{"compound": "monoclinic Cu2GeS3", "space_group": "Cc", "observed": "thermal conductivity = 1.2 W/(m K) (polycrystal, 298 K)", "method": "r²SCAN", "lattice thermal conductivity along the a axis at 300 K from the Boltzmann transport equation with r2SCAN [W m⁻¹ K⁻¹]": 6.26, "b-axis κ_l at T = 300 K obtained by solving the BTE with the r²SCAN functional [W m⁻¹ K⁻¹]": 6.02, "c-axis lattice thermal conductivity at 300 K from the Boltzmann transport equation with r2SCAN [W m⁻¹ K⁻¹]": 6.21, "phonon mean-free-path at a normalised accumulated thermal conductivity of 0.5 at 300 K (Peierls–Boltzmann equation, r²SCAN) [nm]": 139.4, "lattice contribution to the thermal conductivity at 300 K (directional average, single isotope per element, r2SCAN + BTE) [W m⁻¹ K⁻¹]": 6.12, "proportion of heat-carrying phonon scattering due to four-phonon interactions in an r2SCAN BTE calculation at 300 K [%]": 12.7}
{"compound": "PtS", "space_group": "P42/m", "method": "r²SCAN", "lattice thermal conductivity along the a axis at 300 K from the Boltzmann transport equation with r2SCAN [W m⁻¹ K⁻¹]": 33.16, "b-axis κ_l at T = 300 K obtained by solving the BTE with the r²SCAN functional [W m⁻¹ K⁻¹]": 33.16, "c-axis lattice thermal conductivity at 300 K from the Boltzmann transport equation with r2SCAN [W m⁻¹ K⁻¹]": 29.85, "phonon mean-free-path at a normalised accumulated thermal conductivity of 0.5 at 300 K (Peierls–Boltzmann equation, r²SCAN) [nm]": 151.4, "lattice contribution to the thermal conductivity at 300 K (directional average, single isotope per element, r2SCAN + BTE) [W m⁻¹ K⁻¹]": 34.64, "proportion of heat-carrying phonon scattering due to four-phonon interactions in an r2SCAN BTE calculation at 300 K [%]": 17.8}
{"compound": "chalcopyrite lithium selenoindate", "space_group": "I-42d, #122", "observed": "LiInSe2 (Pna21): thermal conductivity = 4.9 W/(m K) (295 K)", "method": "r²SCAN", "lattice thermal conductivity along the a axis at 300 K from the Boltzmann transport equation with r2SCAN [W m⁻¹ K⁻¹]": 6.31, "b-axis κ_l at T = 300 K obtained by solving the BTE with the r²SCAN functional [W m⁻¹ K⁻¹]": 6.31, "c-axis lattice thermal conductivity at 300 K from the Boltzmann transport equation with r2SCAN [W m⁻¹ K⁻¹]": 8.55, "phonon mean-free-path at a normalised accumulated thermal conductivity of 0.5 at 300 K (Peierls–Boltzmann equation, r²SCAN) [nm]": 109.4, "lattice contribution to the thermal conductivity at 300 K (directional average, single isotope per element, r2SCAN + BTE) [W m⁻¹ K⁻¹]": 7.23, "proportion of heat-carrying phonon scattering due to four-phonon interactions in an r2SCAN BTE calculation at 300 K [%]": 17.2}
{"compound": "AlSiTe", "space_group": "R-3m, #166", "method": "r2SCAN+D4", "lattice thermal conductivity along the a axis at 300 K from the Boltzmann transport equation with r2SCAN [W m⁻¹ K⁻¹]": 31.81, "b-axis κ_l at T = 300 K obtained by solving the BTE with the r²SCAN functional [W m⁻¹ K⁻¹]": 31.81, "c-axis lattice thermal conductivity at 300 K from the Boltzmann transport equation with r2SCAN [W m⁻¹ K⁻¹]": 1.86, "proportion of heat-carrying phonon scattering due to four-phonon interactions in an r2SCAN BTE calculation at 300 K [%]": 7.9, "phonon mean-free-path at a normalised accumulated thermal conductivity of 0.5 at 300 K (Peierls–Boltzmann equation, r²SCAN) [nm]": 107.1, "lattice contribution to the thermal conductivity at 300 K (directional average, single isotope per element, r2SCAN + BTE) [W m⁻¹ K⁻¹]": 24.36}
{"compound": "Ga6MoO12", "space_group": "R-3, #148", "method": "r²SCAN", "lattice thermal conductivity along the a axis at 300 K from the Boltzmann transport equation with r2SCAN [W m⁻¹ K⁻¹]": 2.96, "b-axis κ_l at T = 300 K obtained by solving the BTE with the r²SCAN functional [W m⁻¹ K⁻¹]": 2.96, "c-axis lattice thermal conductivity at 300 K from the Boltzmann transport equation with r2SCAN [W m⁻¹ K⁻¹]": 2.98, "phonon mean-free-path at a normalised accumulated thermal conductivity of 0.5 at 300 K (Peierls–Boltzmann equation, r²SCAN) [nm]": 11.9, "lattice contribution to the thermal conductivity at 300 K (directional average, single isotope per element, r2SCAN + BTE) [W m⁻¹ K⁻¹]": 2.97, "proportion of heat-carrying phonon scattering due to four-phonon interactions in an r2SCAN BTE calculation at 300 K [%]": 8.9}
{"compound": "ilmenite-type CuVO3", "space_group": "R-3", "method": "r²SCAN", "lattice thermal conductivity along the a axis at 300 K from the Boltzmann transport equation with r2SCAN [W m⁻¹ K⁻¹]": 4.72, "b-axis κ_l at T = 300 K obtained by solving the BTE with the r²SCAN functional [W m⁻¹ K⁻¹]": 4.72, "c-axis lattice thermal conductivity at 300 K from the Boltzmann transport equation with r2SCAN [W m⁻¹ K⁻¹]": 2.76, "phonon mean-free-path at a normalised accumulated thermal conductivity of 0.5 at 300 K (Peierls–Boltzmann equation, r²SCAN) [nm]": 17.9, "lattice contribution to the thermal conductivity at 300 K (directional average, single isotope per element, r2SCAN + BTE) [W m⁻¹ K⁻¹]": 4.08, "proportion of heat-carrying phonon scattering due to four-phonon interactions in an r2SCAN BTE calculation at 300 K [%]": 19.2}
{"compound": "stannite Cu2ZnSiTe4", "space_group": "I-42m", "method": "r²SCAN", "lattice thermal conductivity along the a axis at 300 K from the Boltzmann transport equation with r2SCAN [W m⁻¹ K⁻¹]": 9.20, "b-axis κ_l at T = 300 K obtained by solving the BTE with the r²SCAN functional [W m⁻¹ K⁻¹]": 9.20, "c-axis lattice thermal conductivity at 300 K from the Boltzmann transport equation with r2SCAN [W m⁻¹ K⁻¹]": 7.30, "phonon mean-free-path at a normalised accumulated thermal conductivity of 0.5 at 300 K (Peierls–Boltzmann equation, r²SCAN) [nm]": 141.3, "lattice contribution to the thermal conductivity at 300 K (directional average, single isotope per element, r2SCAN + BTE) [W m⁻¹ K⁻¹]": 8.79, "proportion of heat-carrying phonon scattering due to four-phonon interactions in an r2SCAN BTE calculation at 300 K [%]": 16.0}
{"compound": "Ag2AuGe2Si3P6", "space_group": "Cm, #8", "method": "r²SCAN", "remark": "without scattering by electrons; metallic, and in good metals electrons carry most of the heat; the lattice part leaves out scattering by electrons, so may be too high", "lattice thermal conductivity along the a axis at 300 K from the Boltzmann transport equation with r2SCAN [W m⁻¹ K⁻¹]": 2.91, "b-axis κ_l at T = 300 K obtained by solving the BTE with the r²SCAN functional [W m⁻¹ K⁻¹]": 5.45, "c-axis lattice thermal conductivity at 300 K from the Boltzmann transport equation with r2SCAN [W m⁻¹ K⁻¹]": 2.81, "lattice contribution to the thermal conductivity at 300 K (directional average, single isotope per element, r2SCAN + BTE) [W m⁻¹ K⁻¹]": 3.76, "LTC in the direction of easiest heat flow at 300 K from the phonon Boltzmann equation at the r2SCAN level [W m⁻¹ K⁻¹]": 5.45}
{"compound": "CaPt3O6", "space_group": "C2/m", "method": "r²SCAN", "lattice thermal conductivity along the a axis at 300 K from the Boltzmann transport equation with r2SCAN [W m⁻¹ K⁻¹]": 22.05, "b-axis κ_l at T = 300 K obtained by solving the BTE with the r²SCAN functional [W m⁻¹ K⁻¹]": 27.09, "c-axis lattice thermal conductivity at 300 K from the Boltzmann transport equation with r2SCAN [W m⁻¹ K⁻¹]": 9.32, "phonon mean-free-path at a normalised accumulated thermal conductivity of 0.5 at 300 K (Peierls–Boltzmann equation, r²SCAN) [nm]": 70.9, "lattice contribution to the thermal conductivity at 300 K (directional average, single isotope per element, r2SCAN + BTE) [W m⁻¹ K⁻¹]": 18.57, "proportion of heat-carrying phonon scattering due to four-phonon interactions in an r2SCAN BTE calculation at 300 K [%]": 5.4}